Simulation summary

Within DFT (r2SCAN), FeSi-type cobalt monosilicide (for T = 600 K) is found to have a median free path (heat carriers) of 12 nm, a median speed (heat carriers) of 4.0 km/s and a median lifetime (heat carriers) of 3.0 ps. Within DFT (r2SCAN), La₄Rh₁₂B₃As in #229 is found to have an electrons per atom (filled shells, B 2p) of 2.3, a band centre from the Fermi level (filled shells, B 2p) of -4.22 eV, an electrons per atom (filled shells, As 4s) of 1.4, a band centre from the Fermi level (filled shells, As 4s) of -12.91 eV, an electrons per atom (filled shells, As 4p) of 3.4 and a band centre from the Fermi level (filled shells, As 4p) of -5.07 eV. CaTi2O4-type magnesium chromite was studied in DFT (r2SCAN), where its elastic constant C33 equals 386 GPa, its elastic constant C44 equals 132 GPa and its elastic constant C66 equals 130 GPa. Within r²SCAN+rVV10 with HSE06 band edges, a substitutional tellurium impurity at the antimony site (Te(Sb)) in trigonal antimony triiodide is found to have a unpaired electrons (charge +1) of 0.00, a unpaired electrons (charge 0) of 1 and a unpaired electrons (charge -1) of 0.00. Mg₂Pt₉Ge in #123 was studied in DFT (r2SCAN), where its mean interband ε2 from 800 to 2500 nm equals 34. Within DFT-PBEsol, Au₅Cu₃ in #123 is found to have a lowest optical phonon at the zone centre (negative if imaginary) of 37.66 cm⁻¹, a resistivity from phonons at 300 K (in the basal plane) of 3.248 μΩ cm, a resistivity from phonons at 300 K (along c) of 3.697 μΩ cm, an electron-phonon coupling constant λ of 0.191 and an electrons' mean free path at 300 K of 28.20 nm. Within MACE-MPA-0 (machine-learned potential), Sc₄TiMnNi₆ in #164 is found to have a shear modulus (Hill average) of 47.66 GPa, a Young's modulus (Hill average) of 125.8 GPa, a highest zone-centre vibration of the computed cell of 277.3 cm⁻¹, a Poisson's ratio (Hill average) of 0.320, a longitudinal speed of sound in a polycrystal of 5.453 km/s and a transverse speed of sound in a polycrystal of 2.807 km/s. LaBiAl₂O₆ in #107 was studied in DFT (r2SCAN), where its formation energy equals -2.9 eV/atom. Within DFT (r2SCAN), Li₇AuN₂ in #65 is found to have a computed band gap of 0.3 eV. In experiments on AlAs (F-43m), the volume is 22.67 Å³/atom (diffraction). Within DFT (r2SCAN), AlAs in P42/mnm is found to have a volume of 24 Å³/atom. Within PET-MAD-S 1.6 (machine-learned potential), SrMg₂Se₃ in #71 is found to have a volume of 24 Å³/atom. Within DFT (r2SCAN), V₂Fe₃Ge₂ in #160 is found to have an electron effective mass of 0.61 m_e. AgZnPdF₆ in #15 was studied in DFT (r2SCAN), where its electron effective mass equals 5.10 m_e. NaCuPS₄ in #140 was studied in hybrid DFT (HSE06), where its computed band gap equals 1.7 eV. Positive charge carriers (holes) in ordered Mg₀.₅Zn₀.₅Te in #31 was studied in HSE06 with spin–orbit coupling, where its Seebeck coefficient at 300 K (doping 1e+18 per cm³) equals 478 μV/K, its Seebeck coefficient at 300 K (doping 1e+19 per cm³) equals 288 μV/K, its Seebeck coefficient at 300 K (doping 1e+20 per cm³) equals 126 μV/K and its Seebeck coefficient at 300 K (doping 1e+21 per cm³) equals 32 μV/K. Within DFT (r2SCAN), Pd₃Be in #63 is found to have an absorption of a small sphere in water (400 to 700 nm) of 17 μm²/μm³ and an absorption of a small sphere in water (700 to 1350 nm) of 4.5 μm²/μm³.